Calculated properties

Compound  Symmetry  Case  Theory  Remark  Result  experimental value
ordered Cd0.8Zn0.2Se  R3m  positive charge carriers (holes)  r2SCAN + SOC  The undoped crystal's own electrons and holes change the coefficient by 10 μV/K or more up to 10¹⁸ per cm³ at 900 K, and the second set's often at heavier doping and lower temperature too. Those values hang on the gap, and on giving electrons and holes the same relaxation time. r2SCAN usually makes a gap too narrow. HSE06 gives these bands a gap of 1.45 eV  maximum PF/τ at room temperature 4.6 ×10¹⁰ W/(m K² s); maximum PF/τ at 900 K 35 ×10¹⁰ W/(m K² s)  -
NiPt5Co2  I4/mmm  -  OFR2  -  near-Fermi-level density of states (DOS, window half-width ≈ 0.4 eV) 1.003 states/eV per atom; near-E_F spin polarization -42.38 %; largest single-site spin moment (m_max) 2.036 μ_B  -
La2ScAlO6  P21/c  H at an interstitial site, in the growth environment that most promotes this defect  r2SCAN with HSE06 band edges  -  defect formation enthalpy with the Fermi energy at midgap 1.79 eV  -
Cu2MoO4  I-4  -  r2SCAN+U  -  calculated smallest direct gap 1.03 eV  -
Ba5Sb4  Cmce  Ge incorporated on the Sb sublattice, Wyckoff site 8f, x = 0, y = 0.11, z = 0.61, optimal growth conditions for forming this defect  r2SCAN+rVV10 with HSE06 band edges  further charges may be stable  defect formation enthalpy with the Fermi energy at midgap 0.31 eV  -
NaNbO2  P63/mmc  positive charge carriers (holes)  r2SCAN + SOC  -  Seebeck coefficient S at T = 900 K and doping concentration 1e+18 cm⁻³ 609 μV K⁻¹; Seebeck coefficient S at T = 900 K and doping concentration 1e+19 cm⁻³ 412 μV K⁻¹; Seebeck coefficient S at T = 900 K and doping concentration 1e+20 cm⁻³ 223 μV K⁻¹; Seebeck coefficient S at T = 900 K and doping concentration 1e+21 cm⁻³ 86 μV K⁻¹  -
Hf4TiIn3  P4/mmm  -  DFT-r2SCAN  -  optical absorption per unit volume of a small spherical particle in water between 400 and 700 nm 14 μm²/μm³; optical absorption per unit volume of a small spherical particle in water between 700 and 1350 nm 5.7 μm²/μm³  -
MgHg2S3  Cmc21  -  DFT-HSE06  -  calculated widest gap in the density of states around E_F 1.716 eV; calculated energy gap between occupied and unoccupied states 1.716 eV  -
AgMgP2O7  C2  -  DFT-r2SCAN  -  d_NN(P–O) 1.49 Å; d_NN(Mg–O) 2.00 Å; d_NN(Ag–O) 2.17 Å  -
BiReO4  Cmcm  -  DFT-r2SCAN  -  V/N 13.3 Å3/atom  volume = 13.20 Å³/atom (diffraction)
CdZnO2  P-4m2  at 300 K  DFT-r2SCAN  -  50% quantile of the κ_L-weighted phonon frequency distribution 64 cm⁻¹; 90% quantile of the κ_L-weighted phonon frequency distribution 136 cm⁻¹  -
Na3AsSO3·7H2O  P21  -  r2SCAN shifted to the HSE06 gap  -  refractive index n (λ → ∞) 1.56; ε_inf 2.44; refractive index at a wavelength of 589 nm 1.58; long-wavelength birefringence 0.055; birefringence (λ = 589 nm) 0.061; V_d 45  -
La5Mg2Mn3O15  P-1  -  r2SCAN+U  -  net spin moment 0.00 μ_B/atom  -
CuIn5Se4S4  P-42m  temperature: 300  Boltzmann equation in PBEsol  -  directionally averaged lattice thermal conductivity κ_l at room temperature from the phonon BTE with PBEsol force constants 3.37 W m-1 K-1; lowest directional κ_L at room temperature from the PBEsol phonon Boltzmann transport equation 2.88 W m-1 K-1; ratio of κ_ph in the most conductive direction to that in the least conductive (300 K, Boltzmann equation, PBEsol) 1.26; average phonon linewidth-to-frequency ratio at room temperature from the Boltzmann transport equation with PBEsol 1.53 %; relative contribution of phonon coherences to the lattice thermal conductivity at room temperature (BTE, PBEsol) 3.38 %  -
Ce6Mg23Sn  Fm-3m  -  DFT-r2SCAN  -  formation energy per atom -0.13 eV atom⁻¹  -
LuRuO4  P21/c  -  DFT-r2SCAN  -  valence-band separation E_v1 − E_v2 within the VBM spin channel 0.00 eV  -